Computed values

We ran MACE-MPA-0 (machine-learned potential) on MgAs₂O₄ (space group C2/m) and found that its Debye temperature from elastic constants is 323.0 K. When ZnHfF₆ (space group P3̄1c) is calculated with LDA, the Debye temperature from elastic constants is 316.8 K. When Sc2OsCu (space group P4/mmm) is calculated with r²SCAN, the Debye temperature from elastic constants is 337.5 K. We ran r²SCAN on scandium sesquitelluride (space group Immm) and found that its Debye temperature from elastic constants is 238.3 K. When ordered In₀.₆Ga₀.₂Al₀.₂As (space group Imm2) is calculated with PET-OMAD-S (machine-learned potential), the Debye temperature from elastic constants is 262.0 K. We ran BEEF-vdW on K₂CdSiS₄ (space group I4̄2m) and found that its Debye temperature from elastic constants is 238.3 K. When TlBiF₄ (space group R3̄m) is calculated with PBEsol, the Debye temperature from elastic constants is 209.0 K. We ran PBEsol on YGaCl₆ (space group R3̄) and found that its Debye temperature from elastic constants is 277.9 K. When Na₂TaBiO₆ (space group R3) is calculated with PBEsol, the Debye temperature from elastic constants is 440.7 K. We ran PBEsol on K₂CdSnI₆ (space group R3) and found that its Debye temperature from elastic constants is 107.5 K. We ran PET-OMAD-S (machine-learned potential) on CGe₃Si (space group Imm2) and found that its Debye temperature from elastic constants is 433.0 K. When NbNi₂Zn (space group P4/mmm) is calculated with PBEsol, the Debye temperature from elastic constants is 414.7 K. We ran BEEF-vdW on AgZr₂Al (space group P4/mmm) and found that its Debye temperature from elastic constants is 317.4 K. When BaMg₂O₃ (space group Immm) is calculated with PBEsol, the Debye temperature from elastic constants is 515.9 K. We ran PET-OMAD-S (machine-learned potential) on ordered In₀.₅Al₀.₅As₀.₂₅Sb₀.₇₅ (space group Pmm2) and found that its Debye temperature from elastic constants is 232.8 K. We ran PBEsol on BaSnBiTaO6 (space group Cm) and found that its Debye temperature from elastic constants is 248.6 K. We ran HSE06 on BaAl₂Ga₂O₇ (space group P6₃/m) (under 4.5 GPa) and found that its Debye temperature from elastic constants is 584.5 K. When Li₂HgSiSSe₃ (space group Cm) is calculated with PBEsol, the Debye temperature from elastic constants is 212.5 K. We ran BEEF-vdW on BiGaO₂S (space group P4mm) and found that its Debye temperature from elastic constants is 310.2 K. When BeZnS₂ (space group Pmn2₁) is calculated with PET-OMat-S+D3(BJ) (machine-learned potential), the Debye temperature from elastic constants is 479.5 K. When Ni₂CuSn (space group P4/mmm) is calculated with PBEsol, the Debye temperature from elastic constants is 373.2 K. We ran PBEsol on NbCuNi (space group Pma2) and found that its Debye temperature from elastic constants is 442.4 K. When SnSe (Pnma) is measured, the Debye temperature is 189 K (polycrystal, calorimetric, T^3 term of the low-temperature heat capacity). We ran LDA on tin(II) selenide (space group P6̄m2) and found that its Debye temperature from elastic constants is 177.1 K. When TiRh₅ (space group Cmmm) is calculated with HSE06, the Debye temperature from elastic constants is 499.7 K.